DFT results

r2SCAN predicts that WTa2CsS6 in P63/mcm has a bulk modulus of 44 GPa. r2SCAN gives NiMnSi2 in P21 a bulk modulus of 185 GPa. r2SCAN+rVV10 gives GaAuZn2Te4 in I-42m a bulk modulus of 55 GPa. r2SCAN gives ZrPtGa in P-62m a bulk modulus of 170 GPa. r2SCAN gives Zn5Cu4 in I4/mmm a bulk modulus of 129 GPa. r2SCAN gives Sc4AsPS2 in P2/m a bulk modulus of 98 GPa. MACE-MPA-0+D3(BJ) (machine-learned potential) gives AlGa3N3P in Imm2 (Cm order with 42% unlike pairs) a bulk modulus of 115 GPa. r2SCAN gives In2Ag2SiS6 in Cc a bulk modulus of 38 GPa. r2SCAN+rVV10 gives C9H9Br2CuN2 in C2/m a bulk modulus of 16 GPa. r2SCAN gives LaAgZn2Al in Imm2 a bulk modulus of 77 GPa. PBEsol+D3(BJ) gives CdClI in C2/m a bulk modulus of 28 GPa. optPBE-vdW gives MoSi2-type AlAu2 a bulk modulus of 122 GPa. r2SCAN predicts that IrMn3Zr2 in P63/mmc has a bulk modulus of 121 GPa. r2SCAN predicts that L10 PtPd in P4/mmm has a bulk modulus of 223 GPa. r2SCAN predicts that AlZnNb in Imma has a bulk modulus of 156 GPa. r2SCAN+D3(BJ) predicts that CSe2 in P42/mnm (at 0.5 GPa) has a bulk modulus of 9 GPa. r2SCAN predicts that ZnCo4 in I4/m has a bulk modulus of 187 GPa. MACE-MPA-0 (machine-learned potential) predicts that Sn2Mg2Ca2Ba in R-3m has a bulk modulus of 26 GPa. r2SCAN+rVV10 gives ordered W0.25Mo0.75Se2 in P-6m2 a bulk modulus of 51 GPa. r2SCAN+rVV10 gives TaBaCsS4 in P21/m a bulk modulus of 13 GPa. r2SCAN+U gives FeAg2SrF8 in P2/m a bulk modulus of 42 GPa. r2SCAN gives B20 FeGe in P213 a bulk modulus of 106 GPa. In experiments on FeGe (P213), the bulk modulus is 135 GPa (cubic B20, 230 K, high-pressure synchrotron powder diffraction). r2SCAN gives NaInW2O8 in P2/c a bulk modulus of 94 GPa. LC-ωPBE gives SnTi2Zn2O8 in C2/m a bulk modulus of 157 GPa.